Formula; Symmetry; System; Theory; Remark; Result; lab value
Ba₂PbS₃; P-3m1, No. 164; -; DFT-PBEsol; doubtful: two programs disagree under PBEsol; hole effective mass (harmonic mean over directions) 0.462 m_e; -
AgMo(SO₄)₂; C2/m, No. 12; -; r2SCAN+U; -; "single-crystal elastic constant C11 71.5 GPa; single-crystal elastic constant C12 36.8 GPa; single-crystal elastic constant C13 25.1 GPa; single-crystal elastic constant C22 139 GPa; single-crystal elastic constant C23 54.1 GPa; single-crystal elastic constant C33 64.2 GPa"; -
ThCu₂P₂; P-3m1, No. 164; -; DFT-r2SCAN; -; "dNN(Cu–P) 2.38 Å; dNN(Th–P) 2.90 Å"; -
Sc₂Br₂Cl; C2/m, No. 12; -; r2SCAN+rVV10; -; "formation energy relative to the convex hull 1 meV per atom; atomization energy per atom 4.32 eV atom⁻¹; mass per unit volume 3.58 g/cm³"; -
interface of Al₀.₅In₀.₅Sb with GaSb grown on Al₀.₂₅Ga₀.₇₅Sb(001); -; -; HSE06 + SOC; -; "conduction band lineup (GaSb measured from Al0.5In0.5Sb) -0.425 eV; valence band lineup (Al0.5In0.5Sb measured from GaSb) -0.104 eV; calculated band gap of Al0.5In0.5Sb 1.09 eV; calculated band gap of GaSb 0.560 eV"; -
Fe₆GaGe; P4/mmm, No. 123; -; SevenNet-0 (machine-learned potential); -; wavenumber of the lowest-lying optical phonon at the Brillouin zone centre (negative if imaginary) 50.78 1/cm; -
Ba₄Mg₃; R-3m, No. 166; -; DFT-r2SCAN; -; "avg. Bader vol. (Ba) 41.9 Å3; avg. Bader vol. (Mg) 55.2 Å3"; -
La₂Ru₃Sn₅; Ibam, No. 72; -; DFT-r2SCAN; -; density of states at the Fermi level 0.22 per eV per atom; -
MgRuIr₆; P4/mmm, No. 123; -; DFT-r2SCAN; -; "principal component of the electric field gradient at the magnesium site 0.30 ×10²¹ V/m²; (Vxx − Vyy)/Vzz at the Mg site 0.00; absolute value of eQV_zz/h at the magnesium nucleus 1.46 MHz; highest-frequency Mg NQR line 0.439 MHz; principal component of the electric field gradient at the ruthenium site -0.77 ×10²¹ V/m²; (Vxx − Vyy)/Vzz at the Ru site 0.00"; -
LaPtGe2; P21/m; Ga substituting for Ge (3-fold site), 1 in 16; DFT-r2SCAN; -; electronic DOS in a window of about ±0.4 eV centered on the Fermi energy 0.377 states/eV per atom; -
KAsH₄; C2, No. 5; lattice fixed to that of RbAsH₄; DFT-HSE06; -; calculated Eg 2.61 eV; -
Mg₄Bi₂AsPO₁₂; Amm2, No. 38; pressure: 3 GPa; DFT-r2SCAN; -; "wavenumber of the lowest-lying optical phonon at the Brillouin zone centre (negative if imaginary) -37.13 1/cm; orientationally averaged electronic relative permittivity εr,∞ 3.415; direction-averaged n(0) 1.848"; -
lime (calcium oxide); -; -; rigid-ion Morse (force field); -; "polycrystalline P-wave velocity 7.797 km s⁻¹; polycrystalline transverse sound velocity 4.389 km s⁻¹; ΘD (elastic) 608.9 K"; longitudinal speed of sound 8.118 km/s (rock salt, 298 K, Hill average of single-crystal constants, ultrasonic pulse), transverse speed of sound 4.928 km/s (rock salt, 298 K, Hill average of single-crystal constants, pulse ultrasonics), Debye temperature 680 K
Li₂SiO₃ (lithium metasilicate); Cmc2₁, No. 36; +2.4% uniaxial deformation along [010]; DFT-PBEsol; -; "a 9.344 Å; cell length b 5.512 Å; length of lattice vector c 4.637 Å; mass per unit volume 2.502 g/cm³; average nearest-neighbor distance 1.730 Å; min. O–1NN distance 1.607 Å"; "Li2SiO3 (Cmc21): a = 9.36, b = 5.395, c = 4.675 Å (diffraction, on the paper's own axes); unstrained Li2SiO3 (orthorhombic, Cmc21): density 2.478 g/cm³"
P6/mmm NbAu2(10-10) on P4/ncc Sr3SiO5(110), fit 2; -; -; r2SCAN+rVV10; -; "minimum interfacial distance 1.89 Å; interface dipole 2.52 eV"; -
amorphous Si₁₃As₃₁Sb₁₅Te₄₁ (at.%); -; -; a learned potential; -; "ρ_mass 5.091 g/cm³; number density of atoms 31.457 atoms/nm³; average coordination number 2.862"; -
tetragonal cadmium diphosphide; -; -; r2SCAN + SOC; -; undoped a-axis Seebeck coefficient at 900 K -490 μV/K; -
CaZnGa; Pnma; -; DFT-r2SCAN; -; "electron occupation of the 3d subshell per zinc atom 10; centroid of the occupied Zn 3d PDOS (EF = 0) -7.34 eV; electron occupation of the 4s subshell per gallium atom 1.6; centroid of the occupied Ga 4s PDOS (EF = 0) -6.19 eV; electron occupation of the 4p subshell per gallium atom 3.4; centroid of the occupied Ga 4p PDOS (EF = 0) -1.93 eV"; -
MgSn₂Sb₂; C2, No. 5; -; DFT-r2SCAN; -; "mass per unit volume 4.81 g/cm³; energy above the convex hull of competing phases 10 meV per atom; atomization energy per atom 2.84 eV atom⁻¹"; -
Ba₂AgSbO₆; I4/m, No. 87; -1.2% uniaxial deformation along [001]; revTPSS; doubtful; hole effective mass (harmonic mean over directions) 1.884 m_e; -
C₁₆H₁₄CdN₆S₄; P-1, No. 2; conduction-band electrons; r2SCAN + SOC; The electrons are so heavy that they may hop rather than move in bands, which the calculation assumes; "Seebeck coefficient S at T = 300 K and doping concentration 1e+18 cm⁻³ -700 μV/K; Seebeck coefficient S at T = 300 K and doping concentration 1e+19 cm⁻³ -502 μV/K; Seebeck coefficient S at T = 300 K and doping concentration 1e+20 cm⁻³ -302 μV/K; Seebeck coefficient S at T = 300 K and doping concentration 1e+21 cm⁻³ -89 μV/K"; -
NiCuAuIn; F-43m, No. 216; -; DFT-r2SCAN; -; bulk elastic modulus 149 GPa; -
AuZn₅; P-62m, No. 189; pressure: 5 GPa; PET-OMAD-S (machine-learned potential); -; wavenumber of the lowest-lying optical phonon at the Brillouin zone centre (negative if imaginary) 87.52 1/cm; -
LaCu₄Ag; F-43m, No. 216; -; DFT-r2SCAN; -; density of states at the Fermi level 0.42 per eV per atom; -